Simulation summary

SrCa4Au5 in P4/mmm
functional: r²SCAN
interband ε2 (3 eV): 7.5
interband ε2 (5 eV): 5.4

Li6OCl4 in R-3c
functional: r²SCAN
hole mass (along c): 0.49 m_e

CrMn in Pm-3m
functional: r²SCAN
permittivity at 633 nm (ε1): 5.1
permittivity at 633 nm (ε2): 11

Ti0.75Ir0.25O2 in Pbca, randomly substituted solid solution
functional: r²SCAN
mixing energy: 33.2 meV/atom
interaction parameter: 0.531 eV per shared site
density: 5.89 g/cm³
volume above Vegard's law: 0.2 %

HfPt2Au in Pmmn
functional: r²SCAN
colour CIELAB (L*): 76
colour CIELAB (a*): 1
colour CIELAB (b*): 1
colour CIELAB (C*): 2

K2Y2ZrS6 in C2/m
functional: r2SCAN+rVV10
electron effective mass: 0.79 m_e

HgGaSbS in R3m
functional: r²SCAN
shear modulus (Hill average): 25.82 GPa
Young's modulus (Hill average): 66.54 GPa
elastic constant C11: 88.37 GPa
elastic constant C12: 31.51 GPa
elastic constant C13: 30.93 GPa
elastic constant C33: 111.3 GPa

Cs3AuO in P63/mmc, (10-10)-oriented surface
functional: r2SCAN+rVV10
surface energy: 0.19 J/m2

Ni2VGa in P4/mmm
functional: r²SCAN
formation energy: -0.26 eV/atom

amorphous Sn80Ge20 oxide
functional: r2SCAN+rVV10
remark: a learned potential made the glass
Cahill-Pohl minimum thermal conductivity at 300 K: 0.95 W/(m K)
Cahill-Pohl minimum thermal conductivity at high temperature: 1.1 W/(m K)
longitudinal speed of sound: 5.12 km/s
transverse speed of sound: 2.63 km/s

SrAu5Zn in I-4m2
functional: MACE-MPA-0 (machine-learned potential)
formation energy: -0.43 eV/atom

Mg2CuAlSe4 in I-42m
functional: PET-OMat-S (machine-learned potential)
bulk modulus: 54 GPa

BaZn4GeSi2 in P4/mmm
functional: PET-OMat-S (machine-learned potential)
formation energy: -0.18 eV/atom

Ir3Se8 in R-3, (10-11)-oriented surface, top layer half a layer of Se, then Ir and, on the other side, top layer half a layer of Se, then 2 Se and 2 Ir
functional: r²SCAN
mean surface energy: 0.79 J/m²
mean tensile surface stress averaged over directions: 1.2 N/m

Y2RhAgC in P4/mmm
functional: r²SCAN
absorption of a small sphere in water (400 to 700 nm): 18 μm²/μm³
absorption of a small sphere in water (700 to 1350 nm): 8.1 μm²/μm³

Ni6BSn2 in Fm-3m
functional: HSE12
lowest optical phonon at the zone centre (negative if imaginary): 98.45 cm⁻¹

hcp Y in P63/mmc
functional: MACE-MPA-0 (machine-learned potential)
volume: 32.4 Å³/atom
experiment: volume = 33.79 Å³/atom (diffraction)

Ti3O2 in C2/m
functional: r2SCAN+U
magnetic moment: 0.00 μB/atom

BiMg2VO6 in Cmcm, electrons
functional: r2SCAN + SOC
Seebeck coefficient at 300 K (doping 1e+18 per cm³): -600 μV/K
Seebeck coefficient at 300 K (doping 1e+19 per cm³): -402 μV/K
Seebeck coefficient at 300 K (doping 1e+20 per cm³): -205 μV/K
Seebeck coefficient at 300 K (doping 1e+21 per cm³): -43 μV/K

ScMo in P4/nmm
functional: r²SCAN
permittivity at 633 nm (ε1): 0.28
permittivity at 633 nm (ε2): 23

La2Ir2Cu in Immm
functional: PBEsol + SOC
resistivity at 300 K: 48.0 μΩ cm

Sc6Si2TeSe3 in C2/m
functional: r²SCAN
permittivity at 633 nm (ε1): 3.2
permittivity at 633 nm (ε2): 12

Aea2 Si2CN4(100) on P42/mnm MnF2(110)
functional: r2SCAN+rVV10
work of separation: 0.826 J/m²
shortest distance across: 1.64 Å
interface dipole: -0.878 eV

PuCl2F2 in Cmmm
functional: r2SCAN+rVV10
electrons per atom (filled shells, F 2p): 5.3
band centre from the valence band top (filled shells, F 2p): -3.85 eV

CaLa2O4 in Fd-3m
functional: DD-r2SCANH+SOC
calculated band gap: 6.51 eV

Rb3Nb(O2)4 in I-42m, gap: HSE06, wavelength: 589, thickness: 500
functional: r2SCAN with independent particles and HSE06's gap, at 589 nm
refractive index at 589 nm, if that lies below the direct gap: 1.712
birefringence at 589 nm, if that lies below the direct gap: 0.070

BaMo2(P2O7)2 in C2/c, at 600 K
functional: r2SCAN+U
lattice thermal conductivity (a): 1.2 W/(m K)
lattice thermal conductivity (b): 0.82 W/(m K)
lattice thermal conductivity (c): 1.2 W/(m K)

RuIrO4 in Cmmm, +2% uniaxial strain along [010]
functional: PBEsol+DMFT
largest lasting moment of a d shell in the paramagnet: 0.405 μB
largest instantaneous moment of a d shell: 1.525 μB
mass enhancement of the quasiparticles: 1.296

YF3 (010) (β-YF3 structure) covered by Pt (001)
functional: r2SCAN+rVV10
spacing: 2.44 Å

Ga4Al2N5P in Cm, C substituting for P, 1 in 6
functional: SevenNet-l3i5 (machine-learned potential)
substitution energy: -0.56 eV

La3BiPO in P21/m
functional: r2SCAN+rVV10
mean Bader charge (La): 1.66 e
mean Bader charge (Bi): -1.74 e
mean Bader charge (P): -1.86 e
mean Bader charge (O): -1.37 e

V6ON5 in P-62m, (10-13)-oriented surface
functional: PBEsol
surface energy: 4.28 J/m2